Simulation summary

| formula | space group | system | theory | result | experiment |
|---|---|---|---|---|---|
| CaGeO3 perovskite | Pnma | - | revPBE | polycrystalline shear modulus G 94.9 GPa; E (polycrystalline average) 236 GPa; ν (polycrystalline) 0.245; stiffness matrix element C11 269 GPa; stiffness matrix element C12 96.6 GPa; stiffness matrix element C13 86.0 GPa | shear modulus = 109.5 GPa (ultrasonic interferometry with synchrotron X-rays) |
| NaMnICl2 | P21/m, monoclinic | - | r2SCAN+U+rVV10 | net spin moment 0.00 μB/atom | - |
| InGaAlSb3 | Imm2, orthorhombic | point defect Ga_Al, in the growth regime where the defect forms most readily | r2SCAN+rVV10 with HSE06 band edges | formation energy with the Fermi level at midgap 0.00 eV | - |
| zinc selenide | R3m, rhombohedral | - | DFT-r2SCAN | volume per atom 22.7 Å³/atom | ZnSe (F-43m): volume = 22.55 Å³/atom (diffraction) |